Calculated properties

MgCd2HgTe4 (space group R3m), (11-20) surface, 9.2 Å film
functional: HSE
calculated minimum direct band gap: 2.061 eV

Cu₂Ag₆In (space group Immm)
functional: SevenNet-l3i5 (machine-learned potential)
ΔE_f: 0.04 eV/atom

NbN (space group Fm-3m)
functional: LAK
V/N: 11.0 Å3/atom
lab value: volume = 10.52 Å³/atom (diffraction)

C16H12Cl2CuN2O6 (space group P-1)
functional: r²SCAN+rVV10
calculated electronic band gap: 1.72 eV